Simulation summary

| Formula | Space group | Case | Theory | Remark | Result | experiment |
|---|---|---|---|---|---|---|
| SrRuO3 | Imma | - | PBEsol+DMFT | - | linear specific heat coefficient γ 38.635 mJ/(mol K²) | SrRuO3 (Pnma): Sommerfeld coefficient = 30 mJ/(mol K²) (from 1 to 7 K, by relaxation calorimetry, on a polycrystal) |
| Sc$_{6}$In$_{2}$CN | Fm$\bar{3}$m, cubic | - | r2SCAN meta-GGA | - | energy above the convex hull 0.0 meV/atom; cohesive energy of the solid 5.19 eV/atom; density of states at the Fermi level 0.38 per eV per atom; bare electronic specific heat coefficient γ 9.1 mJ/(mol K²); density ρ 4.79 g/cm3 | - |
| Au$_{8}$Ge$_{2}$Bi | C2/m, monoclinic | - | r2SCAN meta-GGA | - | energy above the convex hull 105 meV/atom; cohesive energy of the solid 3.30 eV/atom; density of states at the Fermi level 0.36 per eV per atom; bare electronic specific heat coefficient γ 9.3 mJ/(mol K²); density ρ 14.48 g/cm3; formation energy with SOC 0.113 eV/atom | - |
| Bi2ZnZrO6 | Cc | - | PET-MAD, harmonic, on a structure that the potential relaxed and DFT didn't | - | upper-to-lower edge frequency ratio of the lowest phonon band gap (machine-learning potential, 1 if no gap) 1.03; ZPE (MLIP) 54.0 meV/atom; vibrational entropy at 298 K by a learned potential 246 J/(mol K) | - |
| PdSbAs2 | C2/m | - | r2SCAN meta-GGA | - | energy above the convex hull 92 meV/atom; cohesive energy of the solid 3.26 eV/atom; density of states at the Fermi level 0.34 per eV per atom; bare electronic specific heat coefficient γ 3.16 mJ/(mol K²); density ρ 7.51 g/cm3; formation energy with SOC -0.164 eV/atom | - |
| C$_{4}$H$_{9}$CuNO$_{3}$ | P2$_{1}$/c, monoclinic | - | r2SCAN+rVV10 | - | constant-volume heat capacity (Cv, 50 K) 36 J/(mol K); constant-volume heat capacity (Cv, 100 K) 79 J/(mol K); constant-volume heat capacity (Cv, 200 K) 131 J/(mol K); constant-volume heat capacity (Cv, 298 K) 171 J/(mol K); constant-volume heat capacity (Cv, 600 K) 272 J/(mol K); constant-volume heat capacity (Cv, 1000 K) 344 J/(mol K) | - |
| Fe$_{0.68}$B$_{0.17}$Ti$_{0.15}$ glass | - | - | r2SCAN meta-GGA | a learned potential made the glass | phonon entropy at 300 K 3.09 k_B per atom; ZPVE 46.7 meV/atom | - |
| Sc$_{2}$Co | C2/m, monoclinic | - | r2SCAN meta-GGA | - | energy above the convex hull 46 meV/atom; cohesive energy of the solid 4.41 eV/atom; density of states at the Fermi level 0.60 per eV per atom; bare electronic specific heat coefficient γ 4.20 mJ/(mol K²); density ρ 4.28 g/cm3 | - |
| CsLaS2 | R-3m | - | r2SCAN+rVV10 | - | constant-volume heat capacity (Cv, 50 K) 39.6 J/(mol K); constant-volume heat capacity (Cv, 100 K) 70.4 J/(mol K); constant-volume heat capacity (Cv, 200 K) 90.4 J/(mol K); constant-volume heat capacity (Cv, 298 K) 95.2 J/(mol K); constant-volume heat capacity (Cv, 600 K) 98.8 J/(mol K); constant-volume heat capacity (Cv, 1000 K) 99.2 J/(mol K) | - |
| SrMgCu4 | F-43m | - | r2SCAN meta-GGA | - | energy above the convex hull 89 meV/atom; cohesive energy of the solid 3.19 eV/atom; density of states at the Fermi level 0.68 per eV per atom; bare electronic specific heat coefficient γ 9.60 mJ/(mol K²); density ρ 6.13 g/cm3 | - |
| TiPt$_{2}$Zn | I4/mmm, tetragonal | - | r2SCAN meta-GGA | - | energy above the convex hull 0.0 meV/atom; cohesive energy of the solid 5.29 eV/atom; density of states at the Fermi level 0.15 per eV per atom; bare electronic specific heat coefficient γ 1.40 mJ/(mol K²); density ρ 14.26 g/cm3; formation energy with SOC -0.889 eV/atom | - |
| Mg$_{2}$Zr$_{2}$C | R$\bar{3}$m, rhombohedral | - | r2SCAN meta-GGA | - | energy above the convex hull 2 meV/atom; cohesive energy of the solid 4.93 eV/atom; density of states at the Fermi level 0.41 per eV per atom; bare electronic specific heat coefficient γ 4.85 mJ/(mol K²); density ρ 4.06 g/cm3 | - |
| GdRhGa | C2/m, monoclinic | - | PBEsol+DMFT | - | linear specific heat coefficient γ 3.954 mJ/(mol K²) | - |
| SrCa2As2 | P-3m1 | - | r2SCAN+rVV10 | - | constant-volume heat capacity (Cv, 50 K) 44.0 J/(mol K); constant-volume heat capacity (Cv, 100 K) 87.5 J/(mol K); constant-volume heat capacity (Cv, 200 K) 113.0 J/(mol K); constant-volume heat capacity (Cv, 298 K) 119.0 J/(mol K); constant-volume heat capacity (Cv, 600 K) 123.5 J/(mol K); constant-volume heat capacity (Cv, 1000 K) 124.0 J/(mol K) | - |
| TiCoIrAl | Pmmm, orthorhombic | cell parameters taken from TiCoNiAl | PBEsol+DMFT | - | linear specific heat coefficient γ 10.324 mJ/(mol K²) | - |
| Cd$_{2}$HgS$_{2}$Te | P3m1, trigonal | - | DFT (PBEsol) | - | lowest Γ-point phonon frequency excluding acoustic modes (imaginary reported as negative) 20.20 cm-1; orientation-averaged linear thermal expansion coefficient α$_{L}$(300 K) 3.831 ×10⁻⁶ K⁻¹; thermodynamic Grüneisen parameter γ$_{th}$ at 300 K 0.422; constant-pressure heat capacity at 300 K 142.62 J/(mol K); entropy at 298.15 K 257.28 J/(mol K) | - |
| Ni$_{4}$BiP$_{3}$Te$_{4}$ | P3m1, trigonal | - | PBEsol+DMFT | - | linear specific heat coefficient γ 14.35 mJ/(mol K²) | - |
| pyrochlore Dy$_{2}$Ti$_{2}$O$_{7}$ | - | - | r2SCAN meta-GGA | - | constant-volume heat capacity (Cv, 50 K) 43 J/(mol K); constant-volume heat capacity (Cv, 100 K) 92 J/(mol K); constant-volume heat capacity (Cv, 200 K) 172 J/(mol K); constant-volume heat capacity (Cv, 298 K) 213 J/(mol K); constant-volume heat capacity (Cv, 600 K) 255 J/(mol K); constant-volume heat capacity (Cv, 1000 K) 267 J/(mol K) | - |
| CaCuGa$_{4}$ | Cmcm, orthorhombic | - | r2SCAN meta-GGA | - | energy above the convex hull 46 meV/atom; cohesive energy of the solid 3.22 eV/atom; density of states at the Fermi level 0.24 per eV per atom; bare electronic specific heat coefficient γ 3.42 mJ/(mol K²); density ρ 5.97 g/cm3 | - |
| LaAu | Pnma, orthorhombic | - | r2SCAN meta-GGA | - | energy above the convex hull 0.0 meV/atom; cohesive energy of the solid 4.57 eV/atom; density of states at the Fermi level 0.72 per eV per atom; bare electronic specific heat coefficient γ 3.40 mJ/(mol K²); density ρ 10.1 g/cm3; formation energy with SOC -0.923 eV/atom | - |
| MgS | F$\bar{4}$3m, cubic | - | a learned potential, harmonic, on a structure that the potential relaxed and DFT didn't | - | upper-to-lower edge frequency ratio of the lowest phonon band gap (machine-learning potential, 1 if no gap) 1.08; ZPE (MLIP) 47.4 meV/atom; vibrational entropy at 298 K by a learned potential 49.2 J/(mol K) | MgS (Fm-3m): standard entropy = 50.33 J/(mol K) (298.15 K) |
| In$_{2}$GaF$_{5}$ | C2/c, monoclinic | - | r2SCAN+rVV10 | - | 50 K vibrational entropy 45.6 J/(mol K); 100 K vibrational entropy 104.0 J/(mol K); 200 K vibrational entropy 196.0 J/(mol K); 298 K vibrational entropy 263.2 J/(mol K); 600 K vibrational entropy 392.8 J/(mol K); 1000 K vibrational entropy 492.8 J/(mol K) | - |
| Ti3TaMn2 | P4/mmm | - | r2SCAN meta-GGA | - | energy above the convex hull 50 meV/atom; cohesive energy of the solid 4.78 eV/atom; density of states at the Fermi level 0.90 per eV per atom; bare electronic specific heat coefficient γ 12.78 mJ/(mol K²); density ρ 8.15 g/cm3; formation energy with SOC -0.041 eV/atom | - |
| Bi$_{2}$MnS$_{4}$ | Fd$\bar{3}$m, cubic | - | r2SCAN+rVV10 | - | 50 K vibrational entropy 41.3 J/(mol K); 100 K vibrational entropy 100.8 J/(mol K); 200 K vibrational entropy 195.3 J/(mol K); 298 K vibrational entropy 259.0 J/(mol K); 600 K vibrational entropy 376.6 J/(mol K); 1000 K vibrational entropy 465.5 J/(mol K) | - |